DFT results

Compound  Space group  observed  Theory  Result
TaSi2 on AlP(001)  -  -  DFT-r2SCAN  interface energy 1.68 J/m²
FeB-type YNi  Pnma  a = 7.156, b = 4.124, c = 5.515 Å (diffraction, on the paper's own axes)  DFT-PBE  lattice constant a 7.138 Å; lattice constant b 4.145 Å; lattice constant c 5.487 Å